Computed values

DFT (r2SCAN) run on Sc3NiAl3Sn2 [P-62m] finished: interband ε2 (0.5 eV) = 19, interband ε2 (0.75 eV) = 12, interband ε2 (1 eV) = 16, interband ε2 (1.25 eV) = 25, interband ε2 (1.5 eV) = 26, interband ε2 (2 eV) = 17
r2SCAN+rVV10 run on Ra3SeS2 [P-3m1] finished: formation energy = -2.3 eV per atom
DFT (r2SCAN) run on Y7Pt3 [P63mc] finished: net spin moment (with spin-orbit coupling) = 2.18 μB per formula unit
RPA+ on HSE06's orbitals run on magnesium oxide (MgO), interstitial Ni diffusion, +2 charge state, unpaired electrons: 2 (remark: this method missed its lab check) finished: migration barrier (in all three dimensions) = 0.33 eV
DFT (r2SCAN) run on Ca2Rh3Cu [R-3m] finished: field gradient Vzz (Cu) = -4.62 ×10²¹ V/m², field gradient's asymmetry (Cu) = 0.00, quadrupole coupling size (Cu) = 24.6 MHz, highest NQR line (Cu) = 12.3 MHz
DFT (r2SCAN) run on YAu3Al [No. 11] finished: bulk modulus = 116 GPa
DFT (r2SCAN) run on FePt4 [No. 87] finished: mean Bader basin volume (Fe) = 9.7 Å³, mean Bader basin volume (Pt) = 16.1 Å³
DFT (r2SCAN) run on lithium hexafluorogallate (Li3GaF6) [No. 15] finished: distance to the next valence band = 0.00 eV
DFT (r2SCAN) run on Cu2Al3 [I4/mmm] finished: density = 5.013 g/cm³, mean distance to the nearest neighbour = 2.605 Å, lattice constant a = 2.741 Å, lattice constant c = 18.34 Å, mean distance from the Cu site to its 14 nearest neighbours = 2.797 Å
DFT (r2SCAN) run on Nd2Fe15Co2 [No. 166] finished: density = 7.73 g/cm³, energy above competing phases = 110 meV/atom, states at Fermi level = 0.64 per eV per atom
r2SCAN+rVV10 run on SrAg2SnSe2S2 [No. 5], 300 K finished: lattice thermal conductivity = 0.49 W/(m K), isotopically pure lattice thermal conductivity = 0.50 W/(m K), lattice thermal conductivity in 100 nm grains = 0.45 W/(m K), lattice thermal diffusivity = 0.31 mm²/s, isochoric heat capacity = 1.58 MJ/(m³ K), heat capacity weighted anharmonic linewidth percent of frequency = 7.8
WC run on AlB2-type TaB2 [P6/mmm] finished: volume = 9 Å³ per atom; vs experimental value: volume 8.93 Å³/atom (diffraction)
DFT (r2SCAN) run on SrZn [Cmcm] finished: elastic constant (C55) = 13.0 GPa, elastic constant (C66) = 16.8 GPa
r2SCAN+rVV10 run on Tl4NpO5 [No. 87] finished: shear modulus = 21 GPa, Young's modulus = 54 GPa
r2SCAN+U run on FeVF6 [No. 148], 300 K finished: frequency below which heat is carried in 100 nm grains (50%) = 94 cm-1, frequency below which heat is carried in 100 nm grains (90%) = 308 cm-1
r2SCAN + SOC run on aluminum selenide (Al2Se3) [No. 9], n-type conduction finished: highest power factor over relaxation time (with a coefficient of at least 100 microvolt per K, 300 K) = 16 ×10¹⁰ W/(m K² s)